Calculated properties

SnPt2SrGe (P4/nmm)
functional: r2SCAN
volume: 21.2 Å^3/atom

BiInNi2 (P4mm)
functional: HSE06
volume: 17.5 Å^3/atom

HgTi2I3Br (Cm)
functional: r2SCAN
volume: 33.4 Å^3/atom

In4Au3Ca2 (Pnma)
functional: r2SCAN
volume: 23.4 Å^3/atom
measured: volume 22.93 Å³/atom (diffraction)

Ag8SeS2 (C2/m)
functional: r2SCAN
volume: 19.7 Å^3/atom

InAu2Cu (P4/mmm)
functional: r2SCAN
volume: 17.0 Å^3/atom

Os3Mo (P6_3/mmc)
functional: r2SCAN
volume: 14.4 Å^3/atom

Be4MgS2Se3 (R3m)
functional: r2SCAN
volume: 17.7 Å^3/atom

Ag5Ge (C2/m)
functional: r²SCAN+SOC
volume: 17.3 Å^3/atom

C (R-3m), under uniaxial strain of +1% in the [0001] direction
functional: LDA
volume: 8.9 Å^3/atom
measured: unstrained C (Fd-3m): volume 5.67 Å³/atom (diffraction)

B2PSb (I-42d)
functional: vdW-DF2
volume: 15.4 Å^3/atom

Ba3SiO (Pm-3m)
functional: PBEsol
volume: 29.9 Å^3/atom

Ba2MgPt4Zn3 (P-4m2)
functional: r2SCAN
volume: 21.0 Å^3/atom

Ga7As6Sb (I-4m2)
functional: GFN1-xTB (tight binding)
volume: 24.8 Å^3/atom

Mo2B2O9 (P21/c)
functional: r2SCAN
volume: 12.7 Å^3/atom

Pd6TiLa (P4/mmm)
functional: r2SCAN
volume: 16.6 Å^3/atom

MnMg2Br6 (R-3)
functional: r²SCAN+rVV10
volume: 26.5 Å^3/atom

AlZnCu4Zr2 (P-3m1)
functional: r²SCAN+rVV10
volume: 15.0 Å^3/atom

BaCoZnP (P4/nmm)
functional: r²SCAN+rVV10
volume: 21.4 Å^3/atom

In2CaAs2 (P6_3/mmc)
functional: optPBE-vdW
volume: 27.9 Å^3/atom

Rb2Mg2AsSb (P4mm)
functional: r2SCAN
volume: 31.4 Å^3/atom

MoAs2 (C2/m), (010) in-plane biaxial strain of -2%
functional: PET-MAD-S 1.6 (machine-learned potential)
volume: 16.8 Å^3/atom
measured: unstrained MoAs2 (C2): volume 16.77 Å³/atom (diffraction)

Zn5Rh (P-62m)
functional: r2SCAN
volume: 13.6 Å^3/atom

Co6NbTa (P4/mmm)
functional: MACE-MPA-0 (machine-learned potential)
volume: 12.2 Å^3/atom

Pb2NbTiAs2 (P4mm)
functional: TM
volume: 20.9 Å^3/atom

Ti3MoRh2 (P4/mmm)
functional: r2SCAN
volume: 15.0 Å^3/atom

Pt9CoMn2 (P-3m1)
functional: r2SCAN
remark: not the ground state
volume: 14.8 Å^3/atom

Na2InGaH4 (Amm2), +2.4% uniaxial strain along [001]
functional: HSE06
volume: 16.8 Å^3/atom

GaIn7Te3Se5 (P3m1), at 4.5 GPa
functional: HSE06+D3
volume: 27.8 Å^3/atom

CdGa2SnN4 (I-42m)
functional: r2SCAN
volume: 13.3 Å^3/atom

CsKNbSe2S (C2/m)
functional: r²SCAN+rVV10
volume: 34.0 Å^3/atom

AuCuHgSnS4 (I-4)
functional: MACE-MPA-0 (machine-learned potential)
volume: 23.3 Å^3/atom